Simulation summary

* L12 ScGa3 in Pm-3m, cubic: PET-OMAD-S (machine-learned potential) mean atomic volume 16.5 Å³ per atom; vs expt.: volume 17.17 Å³/atom (diffraction)
* RbSnBr3 in R-3: r2SCAN+rVV10 mass density 3.61 g/cc, signed distance to the hull of all other phases (positive above) 59 meV/atom, cohesive energy 3.02 eV atom⁻¹
* ScIr2Sb in I4/mmm, tetragonal: r2SCAN mass density 13.77 g/cc, signed distance to the hull of all other phases (positive above) 162 meV/atom, cohesive energy 5.83 eV atom⁻¹, D(EF) 0.20 per eV per atom
* ZrMnFeIr5 in P4/mmm, tetragonal: r2SCAN mean atomic volume 14.5 Å³ per atom
* Hf2Bi in I4/mmm, tetragonal: rev-vdW-DF2 mass density 13.36 g/cc, signed distance to the hull of all other phases (positive above) 81 meV/atom, D(EF) 0.96 per eV per atom
* B2P2O7F2 in P1, triclinic: r2SCAN E_f -2.53 eV atom⁻¹
* Zn2(Se2)2·11H2O in P21: r2SCAN+rVV10 signed distance to the hull of all other phases (positive above) 33 meV/atom
* Cu3Be7B2 in R3m, rhombohedral: PBE shear modulus G 113 GPa, E 273 GPa
* KI2Cl in P2/m, monoclinic: r2SCAN+rVV10 mass density 3.42 g/cc, cohesive energy 2.37 eV atom⁻¹
* ZrFeBe2 in R-3m, rhombohedral: r2SCAN largest local moment 2.50 Bohr magnetons, net magnetization 0.37 T, magnitude of the spin polarisation of the Fermi-level density of states 5 %
* SrGe4 in I4/mmm, tetragonal: WC (remark: doubtful) mean density of states in a window of roughly ±0.2 eV centred on EF 0.379 states/eV per atom
* Tl3Te4Br in P4/mmm: r2SCAN+rVV10 minimum plasma energy over polarizations 0.11 eV, planar-surface αs 36 %, plasmonic quality factor −ε1/ε2 at 633 nm 1.75, optical reflectivity at a wavelength of 633 nm 70 %, reflectance contrast between polarisations at 633 nm 60 points
* MnAl2TiO6 in R3, rhombohedral: r2SCAN+U E_f -3.05 eV atom⁻¹
* Gd2(CN2)3 in C2/m, monoclinic: r2SCAN+rVV10 E_f -0.94 eV atom⁻¹
* NaNbV2O6 in C2/m, monoclinic: r2SCAN+U mass density 4.35 g/cc, signed distance to the hull of all other phases (positive above) 44 meV/atom
* TaCo2Al in P4/mmm, tetragonal: r2SCAN compression modulus 219 GPa